Calculated properties

formula; space group; system; method; remark; highest optical phonon frequency at Γ [cm-1]; measured
GeSn2; P3m1; +4.5% uniaxial strain along [0001], other dimensions held; PBEsol; without LO-TO splitting; 204; -
SnSb2Te4; R-3m; -1.2% biaxial strain in the (0001) plane; LDA; without LO-TO splitting; 169; unstrained SnSb2Te4 (R-3m): highest zone-centre phonon 160.9 cm⁻¹ (Raman scattering)
Au2IrAg3; P4/mmm; -; PET-OMAD-S (machine-learned potential); without LO-TO splitting; 177; -
VY2PO8; I-4m2; -; PET-OMAD-S (machine-learned potential); without LO-TO splitting; 999; -
RbCs3Se2; P-4m2; at the lattice parameters of Cs3RbTe2; PBEsol; without LO-TO splitting; 85; -
Al3CoPt2Hf3; P-62m; -; SevenNet-l3i5 (machine-learned potential); without LO-TO splitting; 305; -
SnInHf4; Cmmm; -; PET-MAD-S 1.6 (machine-learned potential); without LO-TO splitting; 169; -
C6H6Cl2FeN2S2; C2/c; -; r2SCAN+rVV10; "has imaginary modes; without LO-TO splitting"; 3240; -
VSe; P63/mmc; -2% strain applied along the [0001] axis; HSE06; "not the ground state; without LO-TO splitting"; 273; -
CaClI; C2/m; -; HSE06+D3; without LO-TO splitting; 239; -
V2PtSi2; P4/mbm; -; PBEsol; without LO-TO splitting; 523; -
SnZnAsSb; Cc; -; PET-MAD-S 1.6 (machine-learned potential); without LO-TO splitting; 233; -